First-principles data

r2SCAN meta-GGA gives L12 Ti3Al an atomic volume of 16.6 Å³ per atom. As measured, Ti3Al (P63/mmc) has a volume of 16.72 Å³/atom (300 K, diffraction).